DFT results

Formula, Symmetry, Case, Functional, Result, measured
LiEu2IrO6, P21/c, -, DFT (r2SCAN), worst-axis resistivity scaling figure of merit ρ_0 × λ 165 ×10⁻¹⁶ Ω m²; spin polarisation of the current 100 %, -
Sc2Hf5Zr4, "C2/m, No. 12", -, DFT (r2SCAN), Sc 3d electron count per atom (filled states) 1.8; barycentre of the filled part of the Sc 3d band referenced to the Fermi energy -1.20 eV; Hf 5d electron count per atom (filled states) 3.1; barycentre of the filled part of the Hf 5d band referenced to the Fermi energy -1.41 eV; Zr 4d electron count per atom (filled states) 3.2; barycentre of the filled part of the Zr 4d band referenced to the Fermi energy -1.36 eV, -
Li2MoO3(TeO3), P21/c, -, RPBE, mean atomic volume 13.6 A^3/atom, "volume = 12.17 Å³/atom (293 K, diffraction)"
CaRhIn, Pnma, -, DFT (r2SCAN), real part ε_1 of the complex permittivity for 633 nm light -8.5; imaginary part of the relative permittivity at 633 nm 17, -
LiHfAl6, "P4/mmm, No. 123", -, DFT (r2SCAN), Hf 5d PDOS at E_F (states/eV/Hf atom) 0.64; Al 3p PDOS at E_F (states/eV/Al atom) 0.24, -
Ca2MnWO6, "R3, No. 146", -, r2SCAN+U, d_NN(W–O) 1.89 Å; d_NN(Mn–O) 2.09 Å; d_NN(Ca–O) 2.29 Å, -
post-perovskite NaMgF3, -, n-type conduction, HSE06+SOC, Seebeck coefficient α for a doping density of 1e+18/cm³ at 600 K -504 μV K⁻¹; Seebeck coefficient α for a doping density of 1e+19/cm³ at 600 K -308 μV K⁻¹; Seebeck coefficient α for a doping density of 1e+20/cm³ at 600 K -131 μV K⁻¹, -
Nb4MnRu3, "P4/mmm, No. 123", -, DFT (r2SCAN), worst-axis resistivity scaling figure of merit ρ_0 × λ 25.2 ×10⁻¹⁶ Ω m², -